Task: estimate the HSE06 result for CdZnGe2O6 (R3).
Answer: net magnetization 0.00 μB/atom

In the lab, MnAu4 (I4/m) shows a net moment of 0.82 μB/atom (at 4 K, by SQUID magnetometry, on a polycrystal).
Q: What does HISS give for the Mn-Au compound MnAu4 (C2/m) (remark: not the ground state)?
A: The net magnetization is 0.00 μB/atom.

Q: What does r²SCAN give for TiGeO4 (Cmmm)?
A: The net magnetization is 0.00 μB/atom.

Task: estimate the r²SCAN result for the Mn-Ni-Ga compound Mn2Ni5Ga (I4/mmm).
Answer: net magnetization 0.00 μB/atom

Task: estimate the r²SCAN result for the Hf-Au-Zn compound HfAu2Zn (P4/mmm).
Answer: net magnetization 0.16 μB/atom

Q: What does r2SCAN+rVV10 give for CrFe3As3 (Cmcm) (remark: the magnetic order is undecided)?
A: The net magnetization is 1.57 μB/atom.

Task: estimate the TASK result for stannite-type CuMn2InSe4 (I-42m).
Answer: net magnetization 0.00 μB/atom

Task: estimate the r²SCAN result for W7Cr (Im-3m).
Answer: net magnetization 0.06 μB/atom

Task: estimate the r2SCAN+rVV10 result for TiO(SeO3) (P2_12_12_1).
Answer: net magnetization 0.00 μB/atom

Task: estimate the r²SCAN result for Ti5Ge4 (titanium germanide) (Pnma).
Answer: net magnetization 0.00 μB/atom

Task: estimate the r²SCAN result for Ga15Sn8TaO32 (P1).
Answer: net magnetization 0.00 μB/atom

Task: estimate the r²SCAN result for the La-Co-Cu compound La3Co3Cu (Cmcm).
Answer: net magnetization 0.00 μB/atom

Task: estimate the r²SCAN result for lithium lanthanum orthosilicate (Pnma).
Answer: net magnetization 0.00 μB/atom

Q: What does r²SCAN give for Mo2S3 (P21/m) (remark: the magnetic order is undecided)?
A: The net magnetization is 0.03 μB/atom.

Task: estimate the rev-vdW-DF2 result for TiCo2Al2 (I4/mmm).
Answer: net magnetization 0.51 μB/atom

Q: What does r²SCAN give for the Ir-Au-Ga compound IrAuGa (P4mm)?
A: The net magnetization is 0.00 μB/atom.

Q: What does LDA give for Co3Pd4Ni (Pmm2) (+1% uniaxial strain along [010])?
A: The net magnetization is 0.95 μB/atom.

Q: What does r²SCAN give for SrPbYTaO6 (P4_2/n)?
A: The net magnetization is 0.00 μB/atom.

Task: estimate the r2SCAN+U result for TlCaUCl6 (thallium calcium uranium chloride) (P-31c).
Answer: net magnetization 0.33 μB/atom

Task: estimate the r²SCAN result for Co5Al2SiB2 (P4/mbm).
Answer: net magnetization 0.15 μB/atom

Q: What does r2SCAN+U give for Ba2MgTiO5 (barium magnesium titanium oxide) (Ima2)?
A: The net magnetization is 0.00 μB/atom.

Task: estimate the r2SCAN+rVV10 result for Y8BiSb5 (yttrium bismuth antimonide) (I-4).
Answer: net magnetization 0.38 μB/atom

Task: estimate the r2SCAN+rVV10 result for ZnSnSbP (Cc).
Answer: net magnetization 0.00 μB/atom

Task: estimate the r2SCAN+rVV10 result for Ca3Mg7Pd4 (C2/m).
Answer: net magnetization 0.00 μB/atom